At the GGA-PBEsol level, NiAgCu2 in P4/mmm shows a volume of 12 Å³ per atom.
According to r²SCAN+rVV10, Li2PaSe3 in Immm has a volume of 23 Å³ per atom.
According to PET-OMAD-S (machine-learned potential), ZrTa3C4 in Pm-3m has a volume of 11 Å³ per atom.
At the r²SCAN level, AgAuS in C2/m shows a volume of 21 Å³ per atom.
At the HSE level, RaBaTh2O6 in Pmn21 shows a volume of 18 Å³ per atom.
According to r²SCAN+rVV10, Cs3FeSe3 in P-1 has a volume of 37 Å³ per atom.
According to PET-OMAD-S (machine-learned potential), Cr3Si-type Ti3Hg has a volume of 17 Å³ per atom. Experiment gives it a volume of 17.44 Å³/atom (diffraction).
According to GGA-PBE, Ti6BiSb in Pmna has a volume of 18 Å³ per atom.
At the r²SCAN level, Ti5C2N3 in R-3m shows a volume of 10 Å³ per atom.
According to rigid-ion Morse (force field), ordered Si0.5Ge0.5O2 in I41md has a volume of 9 Å³ per atom.
According to r²SCAN, TaC2 in P6/mmm has a volume of 9 Å³ per atom.
According to GGA-PBEsol, MgZnSe2 in P3m1 has a volume of 24 Å³ per atom.